We ran DFT-r2SCAN on Ca2YHf3Sb6 (C2/m) and found that its compression modulus is 68 GPa.
When La5Sc (Cmmm) is calculated with DFT-r2SCAN, the compression modulus is 24 GPa.
When Ta6WRh (Pm-3) is calculated with DFT-r2SCAN, the compression modulus is 233 GPa.
We ran SevenNet-l3i5 (machine-learned potential) on MgAu2CoC (P4/mmm) (on the lattice of MgRh2CoC) and found that its compression modulus is 363 GPa.
We ran DFT-HSE06 on TaTiSiC3 (P3m1) and found that its compression modulus is 203 GPa.
We ran r2SCAN+U on MnCrTi(PO4)3 (R3c) and found that its compression modulus is 147 GPa.
We ran DFT-r2SCAN on Hf5AuZn4 (P4/mmm) and found that its compression modulus is 131 GPa.
We ran MACE-MPA-0 (machine-learned potential) on Cs2MoOCl5 (I4mm) and found that its compression modulus is 8 GPa.
We ran DFT-r2SCAN on DyAu3Al7 (R-3c) and found that its compression modulus is 114 GPa.
When HfPd2Al5 (I4/mmm) is calculated with DFT-r2SCAN, the compression modulus is 134 GPa.
When LuHBr2 (P6_3/mmc) is calculated with rVV10, the compression modulus is 33 GPa.
When Sr2NiRuO6 (Fm-3m) is calculated with r2SCAN+U, the compression modulus is 154 GPa.
We ran DFT-r2SCAN on KEuPdO3 (C2/m) and found that its compression modulus is 82 GPa.
We ran DFT-r2SCAN on LaCuAuSi2 (I-4m2) and found that its compression modulus is 116 GPa.
We ran r2SCAN+rVV10 on (OF2)(PF5) (C2/m) and found that its compression modulus is 10 GPa.
We ran DFT-r2SCAN on HfIr3 (Pm-3m) and found that its compression modulus is 301 GPa. When it is measured, the bulk modulus is 279 GPa (powder, high-pressure X-ray diffraction).
We ran DFT-r2SCAN on Sr2AgGa2 (C2/m) and found that its compression modulus is 26 GPa.
We ran r2SCAN+rVV10 on Sr5BiAs2 (I4/mcm) and found that its compression modulus is 34 GPa.
We ran DFT-PBEsol on ZnY3N (Pm-3m) and found that its compression modulus is 89 GPa.
We ran r2SCAN+rVV10 on Y4SnBi3 (Pm-3m) and found that its compression modulus is 60 GPa.
We ran r2SCAN+rVV10 on CaLaAgTeSe2 (Cmcm) and found that its compression modulus is 39 GPa.
When Sc2TcNi (P4/mmm) is calculated with DFT-r2SCAN, the compression modulus is 123 GPa.
We ran DFT-r2SCAN on BaBiF5 (C2/c) and found that its compression modulus is 71 GPa.
When HfRhBi (F-43m) is calculated with r2SCAN+rVV10, the compression modulus is 144 GPa.